MACE-MPA-0+D3(BJ) (machine-learned potential) gives a 2D sheet of monoclinic Cd₃HgCl₅Br₃ [Cm, no. 8] (2L) a cleaving energy of 0.19 J/m2.
r2SCAN+rVV10 gives tetragonal CrMoBr₆ [P4₂/m, no. 84] a formation energy of -0.88 eV atom⁻¹.
r2SCAN+rVV10 predicts that monoclinic Na₃Y₄Ir₂I₆ [Pm, no. 6] has a calculated density of 5.68 g cm⁻³, a formation energy ΔEcp relative to the most competing phases of 71 meV per atom, an atomization energy per atom of 4.22 eV atom⁻¹ and a DOS at EF of 0.35 per eV per atom.
an independent-particle absorption spectrum (r2SCAN+rVV10, shifted to HSE06's gap) predicts that orthorhombic K₃BN₂ [Pnnm, no. 58] has a high-frequency dielectric constant ε∞ in the independent-particle approximation of 3.26, an Abbe number Vd of 22.3, a polarization anisotropy of the absorption onset of 0.56 eV and a calculated energy of the absorption threshold above the fundamental gap of 0.81 eV.
DFT-r2SCAN predicts that NbSbO4 [Pna21] has a mean atomic volume of 13.6 Å^3/atom. Experimentally, it has a volume of 13.47 Å³/atom (diffraction).
r2SCAN+rVV10 gives orthorhombic NaLaRhH₆ [Pmmm, no. 47] (wavelength: 633, thickness: 10) a CIELAB b* of 24, a C* (CIE L*C*h) of 25, a flat-surface absorptance averaged over the solar spectrum of 65 %, a T_vis (daylight, 10 nm thick film) of 93 %, a bandwidth of hyperbolic dispersion of 1.87 eV and a polarised reflectance contrast ΔR at 633 nm of 63 points.
DFT-PBE predicts that monoclinic Co₂Hf₅O₁₂ [C2/m, no. 12] has a formation energy of -2.80 eV atom⁻¹.
DFT-PBEsol gives Na2PtH4 [I4/mmm] (+2% biaxial strain in the (001) plane) a VRH shear modulus G of 12.58 GPa, a Young's modulus E in the Hill approximation of 31.72 GPa, a C11 of 46.97 GPa, a C12 of 8.19 GPa and a C13 of 10.96 GPa.
rigid-ion Morse (force field) gives rock salt CaO (+2.4% (001) biaxial strain) an E(ε) − E(0) of 13.03 meV per atom and an avg. in-plane stress (+ = tension) of 5.933 GPa.
DFT-r2SCAN predicts that cubic ZnF₂ [Fd3̄m, no. 227] has a formation energy of -2.38 eV atom⁻¹. When ZnF2 (P42/mnm) is measured, the formation enthalpy is -764.4 kJ/mol (298 K, fluorine bomb calorimetry).
DFT-r2SCAN gives CaCu5-type SrCu₅ a formation energy of -0.05 eV atom⁻¹.
PET-MAD-S 1.6 (machine-learned potential) gives monoclinic W₄Hf₃Si₅ [Cm, no. 8] a VRH shear modulus G of 67.20 GPa and a Young's modulus E in the Hill approximation of 177.2 GPa.
HSE06@PBE gives trigonal BeZnS₂ [P3m1, no. 156] (+1% [0001] uniaxial strain) a calculated band-gap energy of 4.17 eV.
DFT-r2SCAN predicts that RbPt4Ge2 [R-3m] has a modulus of rigidity of 27 GPa and an elastic modulus of 72 GPa.
r2SCAN+U gives trigonal MnRuVO₆ [P312, no. 149] a net magnetization of 0.22 Bohr magnetons per atom.
RPBE predicts that B2 LuAu [Pm3̄m, no. 221] has a mean atomic volume of 22.8 Å^3/atom. Measurements on it find a volume of 21.35 Å³/atom (diffraction).